formula & symmetry & system & observed & functional & result \\
\hline
Br5GdZn & No. 85 & - & - & r2SCAN meta-GGA & density 4.59 g/cm³; energy above competing phases 44 meV/atom; cohesive energy 3.35 eV/atom \\
CdO8V4Zn & No. 82 & - & - & HSE06 hybrid DFT & magnetic moment 0.00 μB/atom \\
Al2IrRh & No. 123 & 1/1 SL & - & r2SCAN meta-GGA & resistivity times mean free path, ρλ (mean over directions) 20.11 10⁻¹⁶ Ω m²; resistivity times mean free path, ρλ (in the basal plane) 20.12 10⁻¹⁶ Ω m²; resistivity times mean free path, ρλ (along c) 20.10 10⁻¹⁶ Ω m²; Poisson's ratio (Hill average) 0.291; longitudinal speed of sound in a polycrystal 5.931 km/s; transverse speed of sound in a polycrystal 3.221 km/s \\
Na2ZnSnS4 & I-4 & - & - & r2SCAN meta-GGA & density 3.03 g/cm³; energy above competing phases 28 meV/atom; cohesive energy 3.33 eV/atom \\
Al4Cu & No. 87 & - & - & PBE+SOC & density of states within about 0.2 eV of the Fermi level 0.356 states/eV per atom \\
PdAs2 & Pa-3 & - & - & rSCAN & density of states within about 0.4 eV of the Fermi level 0.214 states/eV per atom \\
As4Co4Nb3 & No. 35 & - & - & r2SCAN meta-GGA & volume 16.1 Å³/atom \\
RbNbO3 & P4mm & - & - & r2SCAN+rVV10 & formation energy -2.76 eV/atom \\
AlIn2Sb3 (11-20) & No. 156 & d_slab = 6.8 Å & - & HSE06@PBE & surface electron affinity 4.31 eV \\
ScRu2 & P63/mmc & - & superconducting temperature = 1.67 K (C14) & isotropic Eliashberg theory in PBEsol & superconducting temperature by isotropic Eliashberg theory 6.8 K \\
Sc2Pt & Pnma & - & - & DFT (PBE) & density 7.67 g/cm³; energy above competing phases -58 meV/atom; cohesive energy 5.57 eV/atom; states at Fermi level 1.05 per eV per atom \\
Hf2NiTe2 & No. 194 & - & - & r2SCAN+rVV10 & theoretical band gap 0.00 eV \\
Cu & - & - & shear modulus = 44 GPa (approximate), Young's modulus = 117 GPa (bulk material), C11 = 168.3 GPa (single crystal, 298 K), C12 = 122 GPa, C44 = 75 GPa (single crystal, 300 K) & DFT (PBEsol) & density of states within about 0.4 eV of the Fermi level 0.316 states/eV per atom; shear modulus (Hill average) 58.26 GPa; Young's modulus (Hill average) 156.3 GPa; elastic constant C11 203.2 GPa; elastic constant C12 145.0 GPa; elastic constant C44 92.50 GPa \\
CoIn5Lu & No. 123 & - & - & DFT (PBEsol) & resistivity at 300 K of a square wire 8 nm wide 26.2 μΩ cm \\
Na3PSe4 & No. 114 & - & - & revPBE & volume 26.7 Å³/atom \\
SrRh2O4 & Pmmn & temperature: 300, grain: 20 & - & r2SCAN meta-GGA & lattice thermal conductivity in its best direction at 300 K by the Boltzmann equation in r2SCAN 36.76 W/(m K); mean lattice thermal conductivity with one isotope of each element at 300 K by the Boltzmann equation in r2SCAN 23.39 W/(m K); share of the heat-carrying phonons' scattering that is by four-phonon collisions at 300 K by the Boltzmann equation in r2SCAN 4 %; free path beyond which half of the heat is carried at 300 K by the Boltzmann equation in r2SCAN 33.2 nm \\
B4HfSc & No. 47 & - & - & DFT (PBE) & density of states within about 0.4 eV of the Fermi level 0.200 states/eV per atom; energy of mixing from HfB2 and ScB2 in the P6/mmm structure -17.94 meV/atom \\
zinc-blende BeSe & No. 216 & under biaxial strain of -0.75% in the (001) plane & unstrained BeSe (F-43m): band gap = 4.2 eV & GW (G0W0 from PBE) & theoretical band gap 3.72 eV \\
Al3As4Ga & No. 215 & - & - & PET-OMAD-S (machine-learned potential) & Vickers hardness (empirical estimate) 5.529 GPa; longitudinal speed of sound in a polycrystal 5.308 km/s; transverse speed of sound in a polycrystal 2.994 km/s; elastic Debye temperature 349.2 K \\
OsP2Pd6Pt9 & No. 12 & - & - & r2SCAN meta-GGA & density 16.42 g/cm³; cohesive energy 5.21 eV/atom; states at Fermi level 0.765 per eV per atom \\
Ge3Ni2SiY3 & No. 38 & - & - & r2SCAN meta-GGA & density 6.09 g/cm³; cohesive energy 5.01 eV/atom; states at Fermi level 0.58 per eV per atom \\
Ba2Cu2Ga & No. 166 & - & - & r2SCAN meta-GGA & formation energy -0.20 eV/atom \\
CsNbB2O6 & Cm & - & - & r2SCAN meta-GGA & magnetic moment 0.00 μB/atom \\
vysotskite (PdS) & P42/m & - & density = 6.731 g/cm³ (vysotskite, from unit cell), cohesive energy = 724 kJ/mol (heats of formation) & DFT (PBE) & density 6.51 g/cm³; energy above competing phases -103 meV/atom; cohesive energy 3.77 eV/atom; states at Fermi level 0.02 per eV per atom \\